Compound	Space group	Method	r2SCAN+U vibrational entropy S_vib at 298 K [J/(mol K)]	Lowest vibrational frequency among modes that double the unit cell (r2SCAN with Hubbard U, negative for an unstable mode) [cm⁻¹]	r2SCAN+U top-to-bottom frequency ratio of the first phonon gap (1 if gapless)	Highest zone-centre mode frequency from r²SCAN+U, neglecting LO–TO splitting [cm⁻¹]	Largest imaginary phonon frequency (r2SCAN+U, reported as negative, 0 if none) [cm⁻¹]	Softest zone-centre optic mode frequency (r²SCAN+U, negative when imaginary) [cm⁻¹]	measured
Ba2CoWO6	Fm-3m	harmonic phonons (r²SCAN+U, with PBE+U's Born charges)	235	74	1.06	812	0	120	highest zone-centre phonon 800 cm⁻¹ (powder, Raman)
Li6AlCrO4F4	P2/c, No. 13	harmonic phonons (r²SCAN+U, with PBEsol+U's Born charges)	242	60	1	732	0	116	-